formula & space group & case & functional & remark & result & experimental value \\
\hline
a-Ge$_{30}$Sb$_8$Te$_{27}$Se$_{35}$ (at.%) & - & - & r2SCAN with HSE06's shift & a learned potential made the glass; this method failed a lab check: Tauc gap, between like materials & theoretical Tauc gap 0.886 eV & - \\
CdBeSSe & No. 156 & - & r2SCAN+D3(BJ) & - & static permittivity 8.5 & - \\
SrCoAgGe & P4/nmm & - & r2SCAN + spin-orbit coupling & - & magnetic anisotropy constant 0.34 MJ/m³; magnetic anisotropy energy 0.18 meV per magnetic atom & - \\
Li$_4$HfGeO$_6$ & No. 5 & - & r²SCAN & - & hole mass (at 7° from the normal to the ab plane) 1.7 m_e; hole mass (at 7° from a) 3.0 m_e; hole mass (along b) 8.8 m_e & - \\
Sc3HfZr & C2/m & - & r²SCAN & - & reflectance (450 nm) 53 %; reflectance (550 nm) 55 %; reflectance (633 nm) 55 %; reflectance (650 nm) 55 % & - \\
Mg$_2$Ir & No. 63 & - & r²SCAN & - & resistivity times mean free path along worst axis 22.5 ×10⁻¹⁶ Ω m² & - \\
Li$_2$AuSn$_2$ & No. 141 & (001) surface, outermost layer a half-occupied layer of Au, subsurface LiSn & r²SCAN & - & surface energy 0.73 J/m² & - \\
LaAgPoS & No. 166 & - & r2SCAN+rVV10 & - & mean Bader basin volume (La) 22.4 Å³; mean Bader basin volume (Ag) 23.9 Å³; mean Bader basin volume (Po) 39.3 Å³; mean Bader basin volume (S) 30.3 Å³ & - \\
SnS0.1Se0.9 & Pnma & random alloy & HSE & - & theoretical band gap 1.07 eV & undoped SnS0.1Se0.9 (alloy, orthorhombic layered, Pnma): band gap 0.86 eV (diffuse reflectance UV-Vis spectroscopy) \\
GaSiAsSe & P3m1 & - & r²SCAN & signs depend on the cell's orientation & second-harmonic coefficient (d33) -6.74 pm/V; second-harmonic coefficient (d22) 3.89 pm/V; second-harmonic coefficient (d31) 3.27 pm/V & - \\
ZnSnTeO$_6$ & No. 150 & - & HSE & - & theoretical least direct gap 3.42 eV; theoretical band gap with spin-orbit coupling 3.42 eV; theoretical least direct gap with spin-orbit coupling 3.42 eV & - \\
PdVSe$_4$ & No. 8 & - & r2SCAN+rVV10 & - & states at the Fermi level per eV per atom of its element (Pd 4d) 0.15; states at the Fermi level per eV per atom of its element (V 3d) 0.10; states at the Fermi level per eV per atom of its element (Se 4p) 0.15 & - \\
Y2Co2Ru & C2/c & - & r2SCAN + spin-orbit coupling & - & orbital moments (spins along b, Y) -0.003 μB; orbital moments (spins along b, Co) 0.070 μB & - \\
PtCuAuIn & No. 119 & - & r²SCAN & - & states at the Fermi level per eV per atom of its element (Pt 5d) 0.22; states at the Fermi level per eV per atom of its element (Cu 3d) 0.087; states at the Fermi level per eV per atom of its element (Au 5d) 0.10; states at the Fermi level per eV per atom of its element (In 5s) 0.079; states at the Fermi level per eV per atom of its element (In 5p) 0.38 & - \\
CdZnMnTe$_3$ & No. 44 & - & r2SCAN+rVV10 & - & energy above hull 18 meV/atom; cohesive energy 2.85 eV/atom; density 5.48 g/cm³; formation energy with spin-orbit coupling -0.512 eV/atom & - \\
C$_9$H$_{14}$O$_5$ & No. 4 & - & r2SCAN+rVV10 shifted to the HSE06 gap & - & refractive index at long wavelengths 1.56; electronic permittivity 2.43; refractive index at 589 nm 1.57; birefringence at long wavelengths 0.038; birefringence at 589 nm 0.040; Abbe number 71 & - \\
HfNi$_2$Pd & No. 123 & - & r²SCAN & - & shear modulus 89.1 GPa; Young's modulus 232 GPa; Poisson ratio 0.30; density 12.2 g/cm³; hydrostatic bulk modulus 197 GPa; universal anisotropy index 0.26 & - \\
alpha-Si$_3$N$_4$ & - & Al$_\text{Si}$ center, Wyckoff position 6c at (0.09, 0.83, 0.29), growth conditions giving the defect its lowest formation energy & r2SCAN with HSE06 band edges & further charges may be stable & formation energy with Fermi level at valence band top (charge 0) 1.97 eV; formation energy with Fermi level at valence band top (charge -1) 3.08 eV & - \\
α-quartz GeO$_2$ & - & (0001) in-plane biaxial strain of +1.5% & HSE & without LO-TO splitting & top optical phonon 974 cm⁻¹ & unstrained GeO2 (P3121): highest zone-centre phonon 960 cm⁻¹ (Raman) \\
Ru$_3$Sn$_7$ & No. 229 & - & r²SCAN & - & colour CIELAB (L*) 73; colour CIELAB (a*) -4; colour CIELAB (b*) -7; colour CIELAB (C*) 8 & - \\
BaAgCuSb$_2$ & No. 129 & (100) surface, 7.1 Å slab & r²SCAN & - & mean distance to the nearest neighbour 2.848 Å; distance between the film's outermost nuclei 5.139 Å; shortest distance between two atoms 2.618 Å & - \\
Fe$_2$O(SO$_4$)$_2$ & No. 12 & (10$\bar{1}$) surface, outermost layer O, subsurface FeO$_2$ & r2SCAN+U & - & surface energy 0.45 J/m² & - \\
CaWF$_5$ & No. 15 & - & r2SCAN+U & - & log moment slope with log volume 0.07; hydrostatic bulk modulus 69.2 GPa & - \\
grossular garnet Ca$_3$Al$_2$Si$_3$O$_{12}$ & - & - & r²SCAN & - & static permittivity 8.6 & static permittivity 7.6 (grossularite garnet) \\
SiTeS & P21/c & - & r²SCAN & - & shear modulus 5 GPa; Young's modulus 12 GPa & - \\
AgCuIn$_2$Te$_4$ & No. 82 & at 2 GPa & r²SCAN & - & volume 30.9 Å³ per atom & - \\
Rb$_2$PdF$_6$ & No. 225 & V$_\text{F}$ center & DD-RSH-CAM & - & transition level above valence band (+1/0) 3.83 eV; transition level below conduction band (+1/0) 5.35 eV; transition level above valence band (0/-1) 7.71 eV; transition level below conduction band (0/-1) 1.46 eV & - \\
ZnAl$_2$O$_4$ spinel & No. 227 & - & r²SCAN & - & energy above hull 0.0 meV/atom; cohesive energy 5.76 eV/atom; density 4.62 g/cm³ & density 4.62 g/cm³ (gahnite, 298 K) \\
C$_6$H$_3$Br$_3$O$_2$ & No. 19 & - & r2SCAN+rVV10 & - & theoretical band gap 3.31 eV & - \\
Ca$_2$Mg$_5$Y & No. 139 & (100) surface, 8.0 Å slab & HSE & - & theoretical band gap 0.00 eV & - \\
Sr$_2$NbO$_3$N & No. 63 & - & r²SCAN & has imaginary modes & electronic permittivity 5.73; refractive index 2.39; birefringence 0.644; reflectance below the gap 0.169; electronic polarisability 15.1 Å³ per formula unit; highest polar longitudinal frequency 990 cm-1 & - \\
K$_2$CuNiO$_4$ & No. 43 & - & r2SCAN+U & - & quadrupole coupling size (Ni) 54.4 MHz; highest NQR line (Ni) 28.7 MHz & - \\